MgTi2C (R-3m, #166) by SevenNet-0 (machine-learned potential) (remark: without LO-TO splitting) -> highest Γ-point phonon frequency 507 cm⁻¹
Y2B2O4SeS (Cm, #8) by r2SCAN meta-GGA (remark: without LO-TO splitting) -> highest Γ-point phonon frequency 1503 cm⁻¹
ErMoO4 (I41/amd, #141) by MACE-MPA-0 (machine-learned potential) (remark: without LO-TO splitting) -> highest Γ-point phonon frequency 832 cm⁻¹
IrPdCuGa (F-43m, #216), +2% biaxial strain parallel to (001), zero out-of-plane strain by rev-vdW-DF2 (remark: without LO-TO splitting) -> highest Γ-point phonon frequency 188 cm⁻¹
alpha-germanium telluride, pressurized to 2 GPa by r2SCAN meta-GGA (remark: without LO-TO splitting) -> highest Γ-point phonon frequency 147 cm⁻¹ [lab value: GeTe (rhombohedral ferroelectric, R3m) at ambient pressure: highest zone-centre phonon = 127 cm⁻¹ (Raman scattering)]
LaAg2GeSi (I4mm) by HSE06 hybrid DFT (remark: without LO-TO splitting) -> highest Γ-point phonon frequency 358 cm⁻¹
Cs2K2Mg4SbAs3 (I4mm, #107) by PET-OMAD-S (machine-learned potential) (remark: without LO-TO splitting) -> highest Γ-point phonon frequency 300 cm⁻¹
BaSn3S4 (Cmcm, #63) by r²SCAN+rVV10 (remark: has imaginary modes; without LO-TO splitting) -> highest Γ-point phonon frequency 268 cm⁻¹
Fe10InSn (C2/m) by SevenNet-l3i5 (machine-learned potential) (remark: without LO-TO splitting) -> highest Γ-point phonon frequency 266 cm⁻¹
Na(N2H4)2(BH4) (Cc, #9) by r2SCAN meta-GGA (remark: has imaginary modes; without LO-TO splitting) -> highest Γ-point phonon frequency 3500 cm⁻¹
LiCdPTe4 (I-4, #82) by GGA-PBEsol (remark: without LO-TO splitting) -> highest Γ-point phonon frequency 353 cm⁻¹
InGa3P2Bi2 (Pm, #6) by r2SCAN meta-GGA (remark: without LO-TO splitting) -> highest Γ-point phonon frequency 321 cm⁻¹
CdInSbS (R3m, #160) by r²SCAN+rVV10 (remark: without LO-TO splitting) -> highest Γ-point phonon frequency 272 cm⁻¹
Sr3SiCl2 (Immm, #71) by GGA-PBEsol (remark: without LO-TO splitting) -> highest Γ-point phonon frequency 247 cm⁻¹
In2AlGaTe4 (P1, #1) by GGA-PBEsol (remark: without LO-TO splitting) -> highest Γ-point phonon frequency 308 cm⁻¹
Ba2CaScSb2 (P-4m2, #115) by GGA-PBEsol (remark: without LO-TO splitting) -> highest Γ-point phonon frequency 213 cm⁻¹
matlockite-type BaFI by GGA-PBEsol (remark: without LO-TO splitting) -> highest Γ-point phonon frequency 244 cm⁻¹
NbCo3 (R-3m) by MACE-MPA-0 (machine-learned potential) (remark: without LO-TO splitting) -> highest Γ-point phonon frequency 263 cm⁻¹
SrPt2Zn3 (P6/mmm, #191) by PET-MAD-S 1.6 (machine-learned potential) (remark: without LO-TO splitting) -> highest Γ-point phonon frequency 227 cm⁻¹
calcium peroxide (C2/c, #15), under uniaxial strain of +2% in the [010] direction by GGA-PBEsol (remark: without LO-TO splitting) -> highest Γ-point phonon frequency 887 cm⁻¹
MgHg2Zn2Se5 (I-4m2, #119) by GGA-PBEsol (remark: without LO-TO splitting) -> highest Γ-point phonon frequency 310 cm⁻¹
kieserite-type ZnSeO4·H2O by r2SCAN meta-GGA (remark: without LO-TO splitting) -> highest Γ-point phonon frequency 3293 cm⁻¹
Fe3CoPd2 (P4/mmm, #123) by GGA-PBEsol (remark: without LO-TO splitting) -> highest Γ-point phonon frequency 260 cm⁻¹
calcium fluorosilicate (R-3, #148) by PET-MAD-S 1.6 (machine-learned potential) (remark: without LO-TO splitting) -> highest Γ-point phonon frequency 706 cm⁻¹